First-principles data

The random-alloy phase of Fe0.5Al0.5F3 in R-3c, No. 167 was studied in r2SCAN+U, where its V/N equals 11.7 A^3/atom. TlHg2TcF6 in P2_1/m, No. 11 was studied in r2SCAN+rVV10, where its average QTAIM atomic volume of Tl equals 30.3 Å^3, its average QTAIM atomic volume of Hg equals 28.4 Å^3, its average QTAIM atomic volume of Tc equals 10.5 Å^3 and its average QTAIM atomic volume of F equals 15.2 Å^3. Within r2SCAN+rVV10, SrAg3Bi2 in C2/m, No. 12 is found to have an interband imaginary permittivity ε″ at 3 eV of 16 and an interband imaginary permittivity ε″ at 5 eV of 5.2. Within r²SCAN, Er2Ti2O5S2 in I4/mmm, No. 139 is found to have a magnitude of the S quadrupole coupling constant of 1.06 MHz and a S NQR frequency ν_NQR (highest line) of 0.530 MHz. BiAlO3 in I4/mcm was studied in r²SCAN, where its mean Bader effective charge Q_B of Bi equals 1.98 e, its mean Bader effective charge Q_B of Al equals 2.60 e and its mean Bader effective charge Q_B of O equals -1.53 e. Ge4S5O3 in P1, No. 1 was studied in HSE, where its longitudinal wave velocity of the polycrystalline aggregate equals 3.788 km s⁻¹, its shear sound speed (polycrystalline) equals 2.415 km s⁻¹ and its Debye characteristic temperature from elastic data equals 284.5 K. Within r²SCAN, Na4O(CO3) in P1, No. 1 is found to have a distance to the convex hull of 50 meV per atom, a cohesive energy of 4.24 eV per atom and a ρ of 2.20 g cm⁻³. Within GLLB-SC, ZnGePSb in Cc is found to have a hole conductivity effective mass (directional harmonic mean) of 0.114 m_0. SrNb2O4 in Pbcm, No. 57 was studied in r2SCAN + spin-orbit coupling, where its undoped electrical conductivity over relaxation time along the a axis at 900 K equals 0.0023 ×10¹⁸ per Ω m s, its intrinsic b-axis conductivity per unit relaxation time (σ_b/τ) at T = 900 K equals 0.0022 ×10¹⁸ per Ω m s and its undoped conductivity σ along lattice vector c divided by scattering time τ at 900 K equals 0.0023 ×10¹⁸ per Ω m s. Pt2AgAu9 in P4/mmm, No. 123 was studied in r²SCAN, where its product of resistivity and electron mean free path along the least favourable axis equals 12.2 ×10⁻¹⁶ Ω m². Within MACE-MPA-0 (machine-learned potential), Au2In in C2/m, No. 12 (remark: without LO-TO splitting) is found to have a highest Γ-point phonon frequency of 136 1/cm. Within r²SCAN, La2Rh5Cu5 in Pmmm, No. 47 is found to have a shear modulus G of 59.9 GPa, a Young's modulus of 159 GPa, a ν of 0.33, a ρ of 9.45 g cm⁻³, a bulk modulus of elasticity of 151 GPa and a universal anisotropic index of 0.17. SrCa3Mg8 in R3m was studied in r²SCAN, where its shear modulus G equals 20.8 GPa, its Young's modulus equals 50.8 GPa, its ν equals 0.22, its ρ equals 1.91 g cm⁻³, its bulk modulus of elasticity equals 30.3 GPa and its universal anisotropic index equals 0.44. Within PET-MAD-S 1.6 (machine-learned potential), Sc2O2Se in P-3m1 is found to have a bulk modulus K of 132 GPa. Within MACE-MPA-0 (machine-learned potential), Zr3NiO in Cmcm, No. 63 ((001) biaxial strain, ε = -1%) is found to have a minimum optical phonon frequency ω_min at the Γ point (imaginary modes negative) of 66.58 1/cm. SnPbGe3Si3 in Pm, No. 6 ((001) biaxial strain, ε = +1.6%) was studied in LDA, where its minimum optical phonon frequency ω_min at the Γ point (imaginary modes negative) equals 46.05 1/cm. AgCu2PS4 in I-42m, No. 121 was studied in r²SCAN, where its distance to the convex hull equals 0.0 meV per atom, its cohesive energy equals 3.57 eV per atom and its ρ equals 4.44 g cm⁻³. Within r2SCAN+rVV10, the AlN (11-20)/HfO2 (011) (Pbca) interface, lattice match 2 is found to have an ideal work of separation of 2.15 J m⁻², a shortest nearest-neighbor distance across the interface of 1.80 angstrom and an interfacial dipole of 0.470 eV. Within r²SCAN, NaDy(SO4)2·H2O in P3_121, No. 152 (remark: 4f levels left out) is found to have a distance to the convex hull of 0.0 meV per atom and a ρ of 3.86 g cm⁻³. When NaDy(SO4)2(H2O) (phase not stated) is measured, the density is 3.78 g/cm³ (298 K, pycnometry). C16H11CdIN2O in P-1, No. 2 was studied in r2SCAN+rVV10, where its elastic modulus c44 equals 7.1 GPa, its elastic modulus c55 equals 5.4 GPa, its elastic modulus c66 equals 4.3 GPa, its elastic modulus c14 equals -1.1 GPa, its elastic modulus c15 equals 1.7 GPa and its elastic modulus c16 equals 2.3 GPa. Within r2SCAN with HSE06 band edges, the point defect Zn_i in trizinc diarsenate in P2_1/c, No. 14 (under the most favorable growth conditions for the defect) is found to have a formation energy at the VBM for charge state +2 of -3.33 eV and a formation energy at the VBM for charge state 0 of 3.70 eV. Within r²SCAN, Sc3N in R-3m, No. 166 is found to have a calculated band-gap energy of 0.00 eV. the BeTe (100)/Ga2AsP (001) [zincblende (100)] heterointerface, lattice match 4 was studied in r2SCAN+rVV10 with HSE06 band edges (remark: not checked against measurements), where its VBO (BeTe relative to Ga2AsP) equals 0.27 eV and its CBO (BeTe relative to Ga2AsP) equals 0.89 eV. Within WC, the point defect F_O (site 5 of 12) in rubidium hydrogen selenate in P1, No. 1 (with 8.33% fluorine) (remark: doubtful: the run may have ended in a false, metastable or unconverged electronic or spin state) is found to have a total spin moment per cell of 0.200 Bohr magnetons and a maximum site-projected spin moment of 0.022 Bohr magnetons. alpha-gallia (uniaxial strain ∥ [1-100]: +4.5%, transverse dimensions constant) was studied in r²SCAN, where its minimum optical phonon frequency ω_min at the Γ point (imaginary modes negative) equals 138.9 1/cm, its ⟨ε_∞⟩ equals 4.168 and its static refractive index n(0) averaged over directions equals 2.042. Measurements on Ga2O3 (R-3c) find a refractive index of 2.01 (film, 269 nm, at 633 nm, spectroscopic ellipsometry). Measurements on unstrained Ga2O3 (α, corundum, R-3c) find an electronic permittivity of 3.69. Hole-type charge carriers in Ba2SrCaTe4 in P2/m, No. 10 was studied in r2SCAN + spin-orbit coupling, where its Seebeck coefficient S at T = 600 K and doping concentration 1e+18 cm⁻³ equals 562 uV/K, its Seebeck coefficient S at T = 600 K and doping concentration 1e+19 cm⁻³ equals 366 uV/K, its Seebeck coefficient S at T = 600 K and doping concentration 1e+20 cm⁻³ equals 183 uV/K and its Seebeck coefficient S at T = 600 K and doping concentration 1e+21 cm⁻³ equals 60 uV/K. Within HSE, MgAl3O in Pm-3m is found to have a minimum optical phonon frequency ω_min at the Γ point (imaginary modes negative) of -346.6 1/cm. Within r²SCAN, CrNi14Cu in P4/mmm, No. 123 is found to have an electron occupation of the 3d subshell per chromium atom of 5.1, an E_F-referenced center of mass of the occupied Cr 3d partial DOS of -2.69 eV, an electron occupation of the 3d subshell per nickel atom of 8.8, an E_F-referenced center of mass of the occupied Ni 3d partial DOS of -2.25 eV, an electron occupation of the 3d subshell per copper atom of 9.7 and an E_F-referenced center of mass of the occupied Cu 3d partial DOS of -2.93 eV. Within r2SCAN+rVV10, C5H13NO in P2_1/c, No. 14 is found to have a ΔE_f of -0.30 eV per atom. Within r²SCAN, Y2RuRh3Si4 in P-4m2 is found to have an average QTAIM atomic volume of Y of 14.7 Å^3, an average QTAIM atomic volume of Ru of 19.3 Å^3, an average QTAIM atomic volume of Rh of 19.3 Å^3 and an average QTAIM atomic volume of Si of 14.3 Å^3. Within r²SCAN, MgPt5P in P4/mmm, No. 123 is found to have a plasma frequency ω_p of 4.5 eV, an rms Fermi velocity of 0.53 ×10⁶ m/s, a spin-summed density of states at the Fermi energy of 0.40 per eV per atom, an EPC constant λ of 0.26, a transport electron-phonon coupling constant of 0.27 and a phonon energy ħω where cumulative λ_tr(ω) reaches λ_tr/2 of 12 meV. YGaCO in P63mc was studied in HSE, where its onset of the high-absorption region (α ≥ 10/μm) equals 3.810 eV, its R(589 nm) equals 21.50 %, its refractive index at a wavelength of 589 nm equals 2.729, its optical extinction coefficient at a wavelength of 589 nm equals 0.000, its refractive index at a wavelength of 193 nm equals 2.408 and its optical extinction coefficient at a wavelength of 193 nm equals 1.190.